We ran r2SCAN+rVV10 on rocksaline MgMoN2 and found that its lattice contribution to the thermal conductivity at 300 K, maximized over direction (Boltzmann equation, r2SCAN functional) is 70.90 W m-1 K-1.
When B2O6SrZr (#148) is calculated with DFT-r2SCAN, the lattice contribution to the thermal conductivity at 300 K, maximized over direction (Boltzmann equation, r2SCAN functional) is 5.24 W m-1 K-1.
When ceria (CeO2) (Fm-3m) (temperature: 300) is calculated with DFT-r2SCAN, the lattice contribution to the thermal conductivity at 300 K, maximized over direction (Boltzmann equation, r2SCAN functional) is 13.96 W m-1 K-1, the κ_L (avg., isotopically pure, 300 K, r2SCAN-BTE) is 13.98 W m-1 K-1, the four-phonon contribution to the total scattering rate of heat-carrying phonons at 300 K (BTE, r2SCAN) is 4.6 %, the Λ at κ_cum/κ_L = 0.5 (r2SCAN phonon BTE, 300 K) is 9.2 nm, the κ_L along a at 300 K (BTE, r2SCAN) is 13.96 W m-1 K-1 and the r2SCAN lattice thermal conductivity κ_L in the b direction at 300 K from the phonon Boltzmann equation is 13.96 W m-1 K-1. Experiment gives it a thermal conductivity of 11.7 W/(m K) (320 K).
We ran r2SCAN+rVV10 on zincblende indium phosphide (#216) (temperature: 300, grain: 20) and found that its lattice contribution to the thermal conductivity at 300 K, maximized over direction (Boltzmann equation, r2SCAN functional) is 70.73 W m-1 K-1, its κ_L (avg., isotopically pure, 300 K, r2SCAN-BTE) is 71.43 W m-1 K-1, its four-phonon contribution to the total scattering rate of heat-carrying phonons at 300 K (BTE, r2SCAN) is 33.6 %, its Λ at κ_cum/κ_L = 0.5 (r2SCAN phonon BTE, 300 K) is 738.4 nm, its κ_L along a at 300 K (BTE, r2SCAN) is 70.73 W m-1 K-1 and its r2SCAN lattice thermal conductivity κ_L in the b direction at 300 K from the phonon Boltzmann equation is 70.73 W m-1 K-1. In the lab, InP (F-43m) shows a thermal conductivity of 0.68 W/(cm K) (300 K, n-type).
When InS3Sc (#160) (temperature: 300) is calculated with r2SCAN+rVV10, the lattice contribution to the thermal conductivity at 300 K, maximized over direction (Boltzmann equation, r2SCAN functional) is 13.86 W m-1 K-1, the κ_L (avg., isotopically pure, 300 K, r2SCAN-BTE) is 10.00 W m-1 K-1, the four-phonon contribution to the total scattering rate of heat-carrying phonons at 300 K (BTE, r2SCAN) is 9.0 %, the Λ at κ_cum/κ_L = 0.5 (r2SCAN phonon BTE, 300 K) is 45.9 nm, the κ_L along a at 300 K (BTE, r2SCAN) is 13.86 W m-1 K-1 and the r2SCAN lattice thermal conductivity κ_L in the b direction at 300 K from the phonon Boltzmann equation is 13.86 W m-1 K-1.
When Al4MgP6Si (#21) (temperature: 300) is calculated with DFT-r2SCAN, the lattice contribution to the thermal conductivity at 300 K, maximized over direction (Boltzmann equation, r2SCAN functional) is 52.61 W m-1 K-1, the κ_L (avg., isotopically pure, 300 K, r2SCAN-BTE) is 49.97 W m-1 K-1, the four-phonon contribution to the total scattering rate of heat-carrying phonons at 300 K (BTE, r2SCAN) is 6.8 %, the Λ at κ_cum/κ_L = 0.5 (r2SCAN phonon BTE, 300 K) is 293.8 nm, the κ_L along a at 300 K (BTE, r2SCAN) is 43.07 W m-1 K-1 and the r2SCAN lattice thermal conductivity κ_L in the b direction at 300 K from the phonon Boltzmann equation is 52.61 W m-1 K-1.
We ran r2SCAN+rVV10 on AsCa2NZn (#11) and found that its lattice contribution to the thermal conductivity at 300 K, maximized over direction (Boltzmann equation, r2SCAN functional) is 5.71 W m-1 K-1.
When Cd3BeTe4 (P-43m) is calculated with DFT-r2SCAN, the lattice contribution to the thermal conductivity at 300 K, maximized over direction (Boltzmann equation, r2SCAN functional) is 4.69 W m-1 K-1.
When kesterite Cu2ZnSnSe4 (I-4) (temperature: 300) is calculated with DFT-r2SCAN (remark: without scattering by electrons), the lattice contribution to the thermal conductivity at 300 K, maximized over direction (Boltzmann equation, r2SCAN functional) is 7.51 W m-1 K-1, the κ_L (avg., isotopically pure, 300 K, r2SCAN-BTE) is 7.27 W m-1 K-1, the κ_L along a at 300 K (BTE, r2SCAN) is 7.05 W m-1 K-1, the r2SCAN lattice thermal conductivity κ_L in the b direction at 300 K from the phonon Boltzmann equation is 7.05 W m-1 K-1 and the lattice thermal conductivity along [001] at 300 K obtained by solving the BTE with r2SCAN force constants is 7.51 W m-1 K-1. When it is measured, the thermal conductivity is 3.2 W/(m K) and the thermal conductivity is 3.75 W/(m K) (at slightly above 300 K, on a pressed powder).
When Br5LiO4W2 (#2) (temperature: 300) is calculated with r2SCAN+rVV10, the lattice contribution to the thermal conductivity at 300 K, maximized over direction (Boltzmann equation, r2SCAN functional) is 3.16 W m-1 K-1, the κ_L (avg., isotopically pure, 300 K, r2SCAN-BTE) is 1.92 W m-1 K-1, the four-phonon contribution to the total scattering rate of heat-carrying phonons at 300 K (BTE, r2SCAN) is 19.0 % and the Λ at κ_cum/κ_L = 0.5 (r2SCAN phonon BTE, 300 K) is 5.2 nm.